rhombohedral ordered K0.2Na0.8Cl [R-3m] was studied in r²SCAN+rVV10, where its volume equals 23 Å³ per atom.
rock-salt lead telluride was studied in LDA, where its volume equals 32 Å³ per atom. In the lab, it shows a volume of 33.60 Å³/atom (diffraction).
rhombohedral Mg2Ti3B2O4 [R-3m] was studied in r2SCAN, where its volume equals 9 Å³ per atom.
MoRh3 [P-6m2] was studied in PBEsol, where its volume equals 14 Å³ per atom. As measured, MoRh3 (P63/mmc) has a volume of 14.02 Å³/atom (diffraction).
cubic lithium iodide [Fm-3m] (at 1 GPa) was studied in PBEsol, where its volume equals 25 Å³ per atom. When LiI (Fm-3m) at ambient pressure is measured, the volume is 27.00 Å³/atom (diffraction).
Within r2SCAN, tetragonal KInSe2 [I-42d] is found to have a volume of 33 Å³ per atom. Experimentally, KInSe2 (C2/c) has a volume of 31.17 Å³/atom (diffraction).
Within HSE06, cubic CsTlPdF6 [F-43m] is found to have a volume of 19 Å³ per atom.
monoclinic BaReO3Cl3 [P21] was studied in r2SCAN, where its volume equals 23 Å³ per atom.
hexagonal boron nitride [P-6m2] (at 6 GPa) was studied in LDA, where its volume equals 8 Å³ per atom. Experiment gives BN (F-43m) at ambient pressure a volume of 5.91 Å³/atom (diffraction).
CsCl-type LaAg [Pm-3m] was studied in r2SCAN, where its volume equals 28 Å³ per atom. Experiment gives it a volume of 26.58 Å³/atom (diffraction).
triclinic Tl3Au4Te3 [P-1] was studied in PBEsol, where its volume equals 28 Å³ per atom.
InAlF4 [C2/c] was studied in r²SCAN+rVV10, where its volume equals 13 Å³ per atom.
fluorite cadmium fluoride (at 9 GPa) was studied in r2SCAN, where its volume equals 12 Å³ per atom. As measured, CdF2 (Fm-3m) at ambient pressure has a volume of 13.03 Å³/atom (diffraction).
orthorhombic Li4Cd3ZnP4 [Pmn21] was studied in r2SCAN, where its volume equals 18 Å³ per atom.
Within PBEsol, hexagonal NaNbS2 [P63/mmc] (-0.5% uniaxial strain along [0001]) is found to have a volume of 17 Å³ per atom. When unstrained NaNbS2 (P63/mmc) is measured, the volume is 17.81 Å³/atom (diffraction).
orthorhombic ReP2O7 [Pnnm] was studied in r2SCAN, where its volume equals 15 Å³ per atom.
Within r2SCAN, In4O4SeS [P-6m2] (+1% biaxial strain in the (0001) plane) is found to have a volume of 16 Å³ per atom.
Within r2SCAN, orthorhombic MnCoB [Cmcm] is found to have a volume of 9 Å³ per atom.
tetragonal Sc2InN3 [I4/mmm] (-2.4% uniaxial strain along [001]) was studied in PET-OMAD-S (machine-learned potential), where its volume equals 12 Å³ per atom.
Within r²SCAN+rVV10, YAgZn2Te4 [P3m1] is found to have a volume of 30 Å³ per atom.
tetragonal LaIr2Ge2 [I4/mmm] was studied in r2SCAN, where its volume equals 19 Å³ per atom.
Within r2SCAN, LiSb(BO3)2 [R-3] is found to have a volume of 10 Å³ per atom.
Within r2SCAN, monoclinic lithium aluminum molybdate [C2] is found to have a volume of 23 Å³ per atom. Experiment gives LiAlMo2O8 (P-1) a volume of 12.83 Å³/atom (diffraction).
Within r2SCAN, cubic ordered Mg0.75Zn0.25S [P-43m] is found to have a volume of 22 Å³ per atom.
rhombohedral Ca2Rh3Si [R-3m] was studied in r2SCAN, where its volume equals 17 Å³ per atom.
Within PBEsol, full-Heusler LuPd2Sn is found to have a volume of 18 Å³ per atom. Experiment gives LuPd2Sn (Fm-3m) a volume of 18.34 Å³/atom (diffraction).
rhombohedral CaMgTi2N4 [R-3m] was studied in r2SCAN, where its volume equals 11 Å³ per atom.
monoclinic ThCoAl [C2/m] was studied in r2SCAN, where its volume equals 20 Å³ per atom.
Within r2SCAN, cubic KTaS3 [Pm-3m] is found to have a volume of 23 Å³ per atom.
Within r2SCAN, SrHgO2 [R-3m] is found to have a volume of 20 Å³ per atom. Measurements on SrHgO2 (P3221) find a volume of 20.14 Å³/atom (diffraction).
Within r²SCANh, rhombohedral Li4MgNi3O8 [R-3m] is found to have a volume of 8 Å³ per atom.
hexagonal Hf2V3Zn [P63/mmc] was studied in r2SCAN, where its volume equals 17 Å³ per atom.